Simulation summary

## KZnPS$_4$ (I-4, #82)
r2SCAN+rVV10 results
cell volume per atom: 23.5 Å3/atom

## Na$_3$AlH$_6$ (Fm-3m, #225)
HSE06 results
calculated lowest direct bandgap: 3.83 eV

## Sr$_2$HfTiO$_6$ (P4/mmm, #123)
PBEsol results
a: 4.019 Å
c-axis length: 7.966 Å
density: 6.423 g/cm^3
mean distance to the closest neighbouring atom: 2.129 Å

## MgNi$_5$P$_3$ (Cmcm, #63)
r2SCAN results
ΔH$_f$: -0.52 eV per atom

## TbNbO$_4$ (C2/m, #12)
HSE06 results
remark: 4f levels left out
calculated band-gap energy: 5.24 eV

## TlCl (Cmcm, #63)
rev-vdW-DF2 results
density: 6.55 g/cm^3
energy above the lowest-energy combination of other phases: -184 meV per atom
experiment: TlCl (CsCl type (B2), Pm-3m): density = 7 g/cm³

## ScInN2 (P4/mmm), at 3 GPa
PBEsol results
cell volume per atom: 11.8 Å3/atom

## AgHgPS$_4$ (Pc, #7)
HSE06 results
calculated band-gap energy: 2.53 eV
experiment: band gap = 2.63 eV (optical band gap)

## D019 ZrNi$_3$
EAM (force field) results
cell volume per atom: 12.8 Å3/atom
experiment: volume = 13.27 Å³/atom (diffraction)

## BiSbTe$_3$ (R3m, #160), two-dimensional (2D) nanosheet, 2 layers
PBE+D3(BJ) results
cleavage energy E$_{cl}$: 0.47 J/m2

## SnGe2O6 (P42/mnm)
r2SCAN results
ΔH$_f$: -1.80 eV per atom

## AuIn2 (Fm-3m), at 3 GPa
PBEsol results
DOS within ~0.2 eV of E$_F$: 0.331 states/eV per atom
mean Fermi speed: 11.65 10⁵ m/s
modulus of rigidity (Hill average): 24.42 GPa
Young's modulus (Voigt–Reuss–Hill average): 67.09 GPa
elastic stiffness constant C$_{11}$: 115.1 GPa
elastic stiffness constant C$_{12}$: 75.13 GPa